First-principles data

Compound	Symmetry	Case	Functional	Remark	Result	experiment
VZnCd2	P4/mmm	-	PBEsol	-	unit-cell edge length a 4.026 Å; unit cell dimension c 4.070 Å; crystallographic density D_x 8.587 g/cm³; average nearest-neighbour interatomic distance 2.847 Å; mean V–neighbor distance (12 nearest neighbors) 2.857 Å	-
Sc4SbTe3	Pmm2	-	r2SCAN	-	unit-cell edge length a 4.192 Å; unit cell dimension b 6.801 Å; unit cell dimension c 7.260 Å; crystallographic density D_x 5.491 g/cm³; average nearest-neighbour interatomic distance 2.937 Å; mean Sb–neighbor distance (6 nearest neighbors) 2.920 Å	-
rutile SnO2	P42/mnm	-	HSE06	-	unit-cell edge length a 4.752 Å; unit cell dimension c 3.186 Å	a = 4.738, c = 3.187 Å (tetragonal)
Cd6MgZnS6Se2	Fmm2	(010) plane strained biaxially by +3.6%	r2SCAN	-	unit-cell edge length a 8.575 Å; unit cell dimension b 8.013 Å; unit cell dimension c 24.26 Å; crystallographic density D_x 4.441 g/cm³; average nearest-neighbour interatomic distance 2.526 Å; shortest Zn–neighbor distance in the first coordination shell 2.380 Å	-
Cs3Bi2I6Cl3	P-3m1	-	r2SCAN	-	unit-cell edge length a 8.342 Å; unit cell dimension c 10.123 Å	a = 8.244, c = 10.034 Å (trigonal layered <111> halide perovskite, 300 K, synchrotron powder XRD refinement)
antiperovskite Ba3SnO	Pm-3m	at 2 GPa	r2SCAN	-	unit-cell edge length a 5.386 Å; crystallographic density D_x 5.810 g/cm³; average nearest-neighbour interatomic distance 2.916 Å; shortest Sn–neighbor distance in the first coordination shell 3.808 Å; distance from tin to the furthest atom in its first coordination sphere 3.808 Å; relative volume variation -4.357 %	Ba3SnO (Pm-3m) at ambient pressure: a = 5.448 Å (diffraction)
Ba5Ta4O15	P-3m1	-	BEEF-vdW	-	unit-cell edge length a 5.860 Å; unit cell dimension c 11.991 Å	a = 5.789, c = 11.82 Å (298 K, powder X-ray diffraction)
FeOCl	Pmmn	-	RPBE	it relaxed far from the starting structure	unit-cell edge length a 3.414 Å; unit cell dimension b 3.751 Å; unit cell dimension c 9.526 Å	a = 3.79 Å (on the paper's own axes)
chalcopyrite-type CuPN2	-	Sc_{Cu}, 1 out of 8	r2SCAN	-	unit-cell edge length a 4.519 Å; unit cell dimension c 7.659 Å; doped-site bond distance d_avg, averaged over the 4 nearest neighbours 2.172 Å; change in cell volume per atom 2.207 %	-
Zr4Ru7Ge6	Im-3m	Si_{Ge}, 1 out of 12	r2SCAN	-	unit-cell edge length a 8.130 Å; doped-site bond distance d_avg, averaged over the 5 nearest neighbours 2.476 Å; change in cell volume per atom -0.274 %	-
TiNi5	Cmmm	(001) plane strained biaxially by -1.5%	r2SCAN	-	unit-cell edge length a 3.477 Å; unit cell dimension b 10.41 Å; unit cell dimension c 3.628 Å; crystallographic density D_x 8.636 g/cm³; average nearest-neighbour interatomic distance 2.441 Å; shortest Ti–neighbor distance in the first coordination shell 2.460 Å	-
YZrB4	P6/mmm	-	r2SCAN	-	unit-cell edge length a 3.219 Å; unit cell dimension c 7.449 Å; crystallographic density D_x 5.549 g/cm³; average nearest-neighbour interatomic distance 2.116 Å	-
zirconium triselenide	P2_1/m	-	LDA	-	unit-cell edge length a 5.274 Å; unit cell dimension b 3.683 Å; unit cell dimension c 9.257 Å; lattice angle β 96.96 °	a = 5.415, b = 3.753 Å (monoclinic quasi-1D ZrSe3, 300 K, powder XRD, on the paper's own axes)
HfZrCN	Pmm2	-	r2SCAN	-	unit-cell edge length a 3.230 Å; unit cell dimension b 5.461 Å; unit cell dimension c 5.575 Å; crystallographic density D_x 9.988 g/cm³; average nearest-neighbour interatomic distance 2.296 Å	-
Nb8V	I4/mmm	-1.6% uniaxial strain along [001]	r2SCAN	-	unit-cell edge length a 9.870 Å; unit cell dimension c 3.219 Å; crystallographic density D_x 8.412 g/cm³; average nearest-neighbour interatomic distance 2.789 Å; shortest Nb–neighbor distance in the first coordination shell 2.771 Å; distance from niobium to the furthest atom in its first coordination sphere 3.341 Å	-
MgZn3O4	Pm	-	PBEsol	-	unit-cell edge length a 5.193 Å; unit cell dimension b 3.256 Å; unit cell dimension c 5.609 Å; cell angle beta (conventional cell) 90.00 °	-
Cu3N	Pm-3m	-	BLYP	-	unit-cell edge length a 3.892 Å	a = 3.82 Å (anti-ReO3)
2H-gallium(II) sulfide	-	-	r2SCAN+D3(BJ)	-	unit-cell edge length a 3.577 Å; unit cell dimension c 15.48 Å	a = 3.57, c = 15.4 Å (hexagonal)
zirconium tungstate	P2_13	-	SCAN	-	unit-cell edge length a 9.187 Å	a = 9.154 Å (cubic)
Cd3HgSTe3	P3m1	-	r2SCAN	-	unit-cell edge length a 4.523 Å; unit cell dimension c 14.77 Å; crystallographic density D_x 6.043 g/cm³; average nearest-neighbour interatomic distance 2.728 Å	-
TiCoNiAl	P4222	-	r2SCAN	-	unit-cell edge length a 5.792 Å; unit cell dimension c 5.895 Å; crystallographic density D_x 6.465 g/cm³; average nearest-neighbour interatomic distance 2.485 Å	-
tantalum nickel sulfide	Cmcm	-	rev-vdW-DF2	-	unit-cell edge length a 3.395 Å; unit cell dimension b 12.177 Å; unit cell dimension c 15.095 Å	a = 3.415, b = 12.146, c = 15.097 Å (orthorhombic, earlier experimental structure determination, on the paper's own axes)
CI3F3Si	C2/m	at 3 GPa	HSE06+D3	-	unit-cell edge length a 12.13 Å; unit cell dimension b 9.767 Å; unit cell dimension c 6.525 Å; crystallographic density D_x 4.177 g/cm³; average nearest-neighbour interatomic distance 1.811 Å; shortest I–neighbor distance in the first coordination shell 2.382 Å	-
CaRhGe3	I4mm	-	r2SCAN	-	unit-cell edge length a 4.382 Å; unit cell dimension c 10.05 Å; crystallographic density D_x 6.209 g/cm³; average nearest-neighbour interatomic distance 2.570 Å	-